Calculated properties

r2SCAN+U shifted to the HSE06 gap predicts that tetragonal LiTlCoF6 [P4_2nm] has a static index of refraction (electronic only) of 1.61, an ion-clamped dielectric constant of 2.59, an index of refraction n for 589 nm light of 1.64, a long-wavelength refractive-index anisotropy of 0.051, a birefringence at 589 nm of 0.061 and a direct absorption edge (α = 1 μm⁻¹) of 3.19 eV.
r2SCAN+rVV10 gives orthorhombic Ba3O [Cmme] an average Bader charge of Ba of 0.49 e and an average Bader charge of O of -1.46 e.
LDA gives monoclinic C12H4Br4O2 [P2_1/c] (P = 2 GPa) a calculated energy gap of 0.8 eV.
r2SCAN+U predicts that orthorhombic nickel phosphate [Cmce] has a density-of-states mass of conduction electrons of 4.2 mₑ, an effective DOS Nc (T = 300 K) of 2.2e+20 cm⁻³, an energy of the next same-spin conduction band above the lowest conduction band of 0.00 eV, a ΔE from CBM to opposite-spin CBM of 0.23 eV, a hole effective mass mh* of 4.2 mₑ and a hole DOS effective mass of 3.1 mₑ.
LDA predicts that monoclinic C5H3Cl2HgI2Bi [C2/c] has a mean atomic volume of 20 A^3/atom.
r2SCAN+rVV10 gives triclinic C24H24Cl2CuN8O10 [P-1] a mean atomic volume of 10 A^3/atom.
r²SCAN predicts that tetragonal LaY2AlO [P4/mmm] has an EFG Vzz (La) of -4.76 ×10²¹ V/m², a η of the EFG at La of 0.00, a magnitude of CQ(La) of 23.7 MHz, a highest-frequency La NQR line of 5.08 MHz, an EFG Vzz (Y) of -6.31 ×10²¹ V/m² and a η of the EFG at Y of 0.12.
r2SCAN+rVV10 gives C14H18ClCuN4S2 [P-1] a magnitude of CQ(Cl) of 11.8 MHz and a highest-frequency Cl NQR line of 6.22 MHz.
MS-PBEl predicts that tetragonal MgVSi [P4/nmm] (P = 4 GPa) has a mean atomic volume of 16 A^3/atom.
r²SCAN gives orthorhombic calcium indate [Cmcm] (T/K = 300) a lattice component of thermal conductivity (κl) of 7.1 W/(m K), a κ_lat without phonon-isotope scattering of 7.2 W/(m K), a lattice thermal conductivity at a grain size of 100 nm of 5.0 W/(m K), a phonon thermal diffusivity of 2.7 mm²/s, an isochoric heat capacity Cv of 2.68 MJ/(m³ K) and a heat-capacity-weighted anharmonic linewidth-to-frequency ratio in percent of 2.4.
HSE06+D3 gives triclinic As23Se2S24Br23 [P1] a calculated energy gap of 1.8 eV.
r2SCAN+U+rVV10 predicts that rhombohedral iron(III) fluoride [R-3] has a magnetic moment of 0.0 μ_B/atom.
r2SCAN's bands fitted to HSE06's (with spin-orbit coupling) predicts that trigonal Bi2In4Se9 [P-3c1] has a HSE06+SOC band gap of the bands used of 1.03 eV.
G0W0 with the Bethe-Salpeter equation (from r2SCAN) predicts that triclinic BiZn2VO6 [P-1] has a calculated optical band gap (G0W0-BSE) of 3.98 eV, a lowest direct exciton energy (G0W0+BSE) of 4.00 eV and a calculated exciton binding energy Eb accounted for in the optical band gap of 0.68 eV. In experiments on it, the band gap is 2.4 eV (powder, diffuse reflectance).
HSE predicts that cubic ScAlRu2 [Fm-3m] has a calculated energy gap of 0.0 eV.
r²SCAN predicts that L21 TiCo2Al (biaxially strained by +2.4% in the (001) plane) (remark: without LO-TO splitting) has a highest-frequency Γ mode without LO–TO splitting of 360 cm-1.
r²SCAN gives TiRuRhAl [F-43m] a Ti root mean square displacement (1D RMSD) at 298 K of 0.057 angstrom, a Ru root mean square displacement (1D RMSD) at 298 K of 0.052 angstrom, a Rh root mean square displacement (1D RMSD) at 298 K of 0.053 angstrom and an Al root mean square displacement (1D RMSD) at 298 K of 0.064 angstrom.
r2SCAN+rVV10 gives triclinic PtSnSb2 [P-1] a modulus of rigidity of 51 GPa and a Young's modulus of 130 GPa.
r2SCAN+rVV10 gives the anti-anatase-structured Mo2N(101)/Sn(100) interface a work of separation of 2.16 J m-2, a work of adhesion (limited to the metal's work of cohesion) of 1.19 J m-2, a θc of 0 degrees and an interfacial separation of 1.87 angstrom.
r2SCAN + SOC gives n-type carriers in tetragonal Ca3Ti2O7 [I4/mmm] a largest ratio of power factor to scattering time at 300 K of 8.6 ×10¹⁰ W/(m K² s), a largest ratio of power factor to scattering time at 600 K of 21 ×10¹⁰ W/(m K² s) and a largest ratio of power factor to scattering time at 900 K of 32 ×10¹⁰ W/(m K² s).
r²SCAN gives tetragonal SrMgGa3 [I-4m2] a mean atomic volume of 22 A^3/atom.
r²SCAN predicts that tetragonal ZrTa2Ir9 [P4/mmm] has a volume-normalised absorption cross-section of a small spherical particle in water over 400–700 nm of 6.3 μm²/μm³ and a volume-normalised absorption cross-section of a small spherical particle in water over 700–1350 nm of 4.4 μm²/μm³.
r²SCAN gives the (211) surface plane of triclinic Ba2CaReO6 [P-1] (top layer O, then O and Ba2CaReO2) a work function of 2.9 eV.
r2SCAN + SOC gives holes in tetragonal Cs3ZnH5 [I4/mcm] a Seebeck coefficient at 300 K and a carrier concentration of 1e+18 cm⁻³ of 465 μV K⁻¹, a Seebeck coefficient at 300 K and a carrier concentration of 1e+19 cm⁻³ of 271 μV K⁻¹, a Seebeck coefficient at 300 K and a carrier concentration of 1e+20 cm⁻³ of 105 μV K⁻¹ and a Seebeck coefficient at 300 K and a carrier concentration of 1e+21 cm⁻³ of 31 μV K⁻¹.
GGA-PBEsol predicts that Al3PAs2 [P3m1] (at 1.5 GPa) has a lowest zone-centre optic mode frequency (negative when imaginary) of 63.43 cm-1, an average lattice thermal conductivity at 300 K of 45.75 W/(m K), an in-plane (⊥ c) lattice thermal conductivity at 300 K of 49.65 W/(m K), a κph ∥ c at 300 K of 37.96 W/(m K) and a direction-averaged lattice contribution to the thermal conductivity at 300 K with every element isotopically pure of 45.75 W/(m K).
r²SCAN predicts that monoclinic Fe2CoAl8 [C2/m] (remark: metallic, and in good metals electrons carry most of the heat) has a bulk/shear modulus ratio of 1.59, a speed of sound (longitudinal) of 7.01 km/s, a shear sound velocity of 4.10 km/s, a vm of 4.55 km/s, a Debye temperature (ΘD) of 558 K and a minimum lattice thermal conductivity κ_min of 1.4 W/(m K).
r2SCAN+U+rVV10 gives Rb4NiSbCl12 [Cmmm] a Weiss temperature θW of 93 K.
r2SCAN+rVV10 predicts that trigonal BaMg2P2 [P-3m1] has a modulus of rigidity of 42 GPa and a Young's modulus of 100 GPa.
HSE predicts that orthorhombic SnSiO4 [Cmmm] (ε_biax = +3% in the (010) plane, all other strains zero) has a calculated energy gap of 3.2 eV.
GGA-PBEsol gives a neutral Ta-on-Pd antisite in Ta2Pd [Fmmm] (27-atom cell) a density of electronic states g(E) within roughly 0.4 eV on either side of the Fermi level of 0.819 states/eV per atom.
r²SCAN predicts that triclinic SrPbAc2Ni2Ru2O12 [P-1] (remark: the magnetic order is undecided) has a largest site-resolved magnetic moment of 1.62 μ_B, a saturation magnetic polarisation Js of 0.00 T and an energetic preference for ferromagnetism over the lowest-lying alternative ordering of -6 meV per magnetic atom.
HSE predicts that Mg at the In position in amorphous InO (atomic ratio In:O = 40:60) (remark: this method failed its lab check; a learned potential made the glass) has a σ of ε(0/-1) − E_VBM over sites of 0.22 eV.